First-principles data

Task: estimate the HSE12 result for V₄CN₃ (P2/m) (at the lattice parameters of Nb₄CN₃).
Answer: electronic density of states near the Fermi level (within about 0.2 eV) 0.281 states/eV per atom

Task: estimate the r2SCAN result for Co₆Ge₂B (Amm2).
Answer: 3d-projected electron count per Co site in the occupied bands 7.9, cobalt 3d band centre (filled states only, Fermi level at zero) -2.48 eV, 4s-projected electron count per Ge site in the occupied bands 1.4, germanium 4s band centre (filled states only, Fermi level at zero) -10.21 eV, 4p-projected electron count per Ge site in the occupied bands 3.1 and germanium 4p band centre (filled states only, Fermi level at zero) -4.93 eV

Task: estimate the HSE06 result for a pair made of a Cl-for-S substitution and an Al-for-Zn substitution in zinc blende ZnS (remark: Al_Zn–Cl_S(+2) is lower with its parts further apart).
Answer: complex binding energy (isolated defects minus complex) for Fermi level at the valence band maximum -0.68 eV and complex binding energy (isolated defects minus complex) for Fermi level in the middle of the gap -0.68 eV

Task: estimate the LDA result for Ag3Pd2Sn (C2).
Answer: electronic density of states near the Fermi level (within about 0.2 eV) 0.358 states/eV per atom

Task: estimate the RPA+ on HSE06's orbitals result for interstitial H (Hᵢ) diffusion in wurtzite aluminium nitride (charge state +1) (remark: this method missed its lab check).
Answer: barrier height for (0 0 1) in-plane migration 0.90 eV

Task: estimate the r2SCAN with HSE06 band edges result for a Bi-on-O antisite defect in Y₃BiO₃ (C2/m) (4i site, fractional coordinates 0.06, 0, 0.19, growth regime where this defect forms most readily) (remark: further charges may be stable).
Answer: E_form at the VBM (q = 0) 2.61 eV and E_form at the VBM (q = -1) 2.62 eV

Q: What does HSE06 give for a Cl-for-O substitution in glassy Al₂₀La₂₀O₆₀ (⟨…⟩ over sites) (remark: this method missed its lab check; a learned potential made the glass; only 2 of 6 sites gave a value)?
A: The 0 → +1 charge transition level above the valence band top, atoms fixed in the relaxed structure of charge state 0 is 3.17 eV and the vertical CTL (0 → +1) depth from the CBM is 2.09 eV.

Q: What does HSE06 with spin–orbit coupling give for Ag₂HgSiTe₄ (I4̄2m)?
A: The intrinsic charge-carrier density (ni, 300 K) is 1.7e+14 per cm³, the intrinsic charge-carrier density (ni, 600 K) is 7.6e+16 per cm³ and the intrinsic charge-carrier density (ni, 900 K) is 9.6e+17 per cm³.

Task: estimate the MACE-MPA-0 (machine-learned potential) result for Sr₃Mn₂FeO₉ (P3m1) (remark: without LO-TO splitting).
Answer: highest phonon wavenumber at q = 0 (without LO–TO splitting) 521 cm-1

Task: estimate the r2SCAN result for Nb3V2Cr (Cmmm).
Answer: average volume per atom 15.4 A^3/atom

Q: What does r2SCAN0 give for cuprite red copper oxide?
A: The calculated energy gap is 2.98 eV.
In the lab, it shows a band gap of 2.2 eV (cuprite).

Task: estimate the r2SCAN+rVV10 result for RaSrSiS₄ (P2₁/m).
Answer: Si–S nearest-neighbor distance 2.12 Å, Sr–S nearest-neighbor distance 2.99 Å and Ra–S nearest-neighbor distance 3.25 Å

Q: What does PBEsol give for Hf₅Os₄Co (P4/mmm) (-1.5% (001) biaxial strain) (remark: doubtful)?
A: The electronic density of states near the Fermi level (within about 0.2 eV) is 0.461 states/eV per atom and the strain energy is 10.68 meV per atom.

Task: estimate the HSE06 result for K₂BaSnI₆ (R3).
Answer: lowest zone-centre optic mode frequency (negative when imaginary) 29.22 cm-1

Q: What does PBEsol give for kesterite Ag₂ZnGeS₄?
A: The calculated energy gap is 0.84 eV.
In the lab, Ag2ZnGeS4 (phase not stated) shows a band gap of 2.5 eV (powder).

Q: What does r2SCAN shifted to the HSE06 gap give for Mg₄GeSi (R3̄m)?
A: The refractive index for 589 nm light polarised normal to the c axis is 4.58 and the RI at 589 nm (along c) is 4.59.

Task: estimate the r2SCAN result for Ti₂Fe₂CoRhGa₂ (P4̄m2).
Answer: ΔEf -0.47 eV atom⁻¹

Task: estimate the GW (G0W0 from HSE06) result for MgHg₂Te₃ (Imm2).
Answer: calculated Eg^dir 1.221 eV

Q: What does B1WC give for a Se-for-Te substitution (next to 2 Pb and 4 Sn) in PbSnSTe (P1) (1 in every 8 substituted) (remark: doubtful)?
A: The calculated maximum gap around the Fermi energy is 0.528 eV and the calculated energy of the lowest unoccupied state relative to the highest occupied state is 0.528 eV.

Q: What does r2SCAN give for thallium lead triiodide (TlPbI₃) (Cmcm) (+3.6% (001) biaxial strain)?
A: The cell length a is 4.829 Å, the b is 15.78 Å, the lattice parameter c is 11.59 Å, the crystal density is 5.957 g/cm3, the mean nearest-neighbor separation is 3.306 Å and the shortest Pb–neighbor distance in the first coordination shell is 3.219 Å.
In experiments on TlPbI3 (Cmcm), a = 4.622, b = 14.871, c = 11.814 Å (295 K, powder X-ray diffraction, on the paper's own axes). In experiments on unstrained TlPbI3 (Cmcm), the density is 6.6 g/cm³ (measured density).

Q: What does r2SCAN give for zinc blende cadmium(II) selenide?
A: The implicit (volume expansion) part of the temperature derivative of the energy gap at room temperature is -0.02 meV/K, the band gap shift due to zero-point lattice expansion is -7 meV and the thermal expansion contribution to the band gap renormalization at room temperature (including zero-point expansion) is -8 meV.

Task: estimate the r2SCAN+rVV10 result for the (01-15) surface of GaAlSb2 (R3m) (remark: may be polar).
Answer: surface energy σ 0.90 J/m2

Q: What does r2SCAN+U give for DyFeGe₂O₇ (C2/m) (remark: elastically unstable)?
A: The elastic constant C46 is -30.5 GPa.

Task: estimate the r2SCAN+rVV10 shifted to the HSE06 gap result for LaThN₂I (P2₁/m).
Answer: E_onset (direct absorption, α = 1/μm) 3.30 eV, calculated absorption onset energy minus bandgap 0.41 eV, E_onset (direct absorption, α = 10/μm) 3.98 eV, 589 nm absorption coefficient due to k-conserving transitions 0.00 per μm and ideal PCE at 0.5 μm absorber thickness (direct transitions only) 1.9 %